Ga₂GeTe [I4̄2d]
functional: r²SCANh
calculated energy band gap: 1.18 eV

ZnCd₅Se₅Te [P3]
functional: DFT (LDA)
calculated energy band gap: 0.29 eV

strontium sulfite [P2₁/m]
functional: hybrid DFT (HSE06)
calculated energy band gap: 5.97 eV

Pm₃CeTl₄S₈ [R3̄m]
functional: hybrid DFT (HSE06)
remark: 4f levels left out
calculated energy band gap: 2.24 eV

Ni₅Mn [Cmmm]
functional: optB86b-vdW
calculated energy band gap: 0.00 eV

GaAuSc [P6̄2m]
functional: hybrid DFT (HSE06)
calculated energy band gap: 0.00 eV

CdMgTe₂ [C2/m]
functional: hybrid DFT (HSE06)
calculated energy band gap: 0.00 eV

InNi₂AgSb [P3m1], on the lattice of CoNi2InSb
functional: DFT (r2SCAN)
calculated energy band gap: 0.00 eV

palladium thiophosphate [P3̄m1]
functional: B3LYP
calculated energy band gap: 3.03 eV
experiment: optical gap = 2.0 eV (roughly, at 300 K, from a Tauc plot of transmittance, on an exfoliated single crystal)

Ti3SeS5 [R3], on the lattice of Zr3SeS5
functional: rev-vdW-DF2
calculated energy band gap: 0.19 eV

Mn6FeCo [P4/mmm]
functional: DFT (r2SCAN)
calculated energy band gap: 0.00 eV

SrGeTa₂O₈ [C2/m]
functional: hybrid DFT (HSE06)
calculated energy band gap: 5.95 eV

CrB-type tantalum monoboride
functional: DFT (r2SCAN)
calculated energy band gap: 0.00 eV
experiment: band gap = 0 eV (a metal, no gap)

MoAg₂O₅ [C2/c]
functional: DFT (r2SCAN)
calculated energy band gap: 0.17 eV

MnSiO3 [P21/c]
functional: r²SCAN+U
calculated energy band gap: 3.26 eV

LaY2Bi3 [P-3m1]
functional: hybrid DFT (HSE06)
calculated energy band gap: 0.00 eV

OsLi₃Br₈ [C222]
functional: hybrid DFT (HSE06)
calculated energy band gap: 0.81 eV

W₄TiB₆ [Cmmm]
functional: DFT (r2SCAN)
calculated energy band gap: 0.00 eV

Ag2CdTiS4 [I-42m]
functional: hybrid DFT (HSE06)
calculated energy band gap: 1.78 eV

Mn₃Cu₃Se₈ [R3̄m]
functional: hybrid DFT (HSE06)
calculated energy band gap: 0.00 eV

ReTi [Pm3̄m]
functional: hybrid DFT (HSE06)
calculated energy band gap: 0.00 eV

Ge₂IF₃ [C222₁]
functional: r²SCAN+rVV10
calculated energy band gap: 3.24 eV

TiSn3Se8 [P2/m], +2.4% uniaxial strain along [100]
functional: rVV10
calculated energy band gap: 0.00 eV

SrSnF4 [P4/nmm]
functional: hybrid DFT (HSE06)
calculated energy band gap: 4.29 eV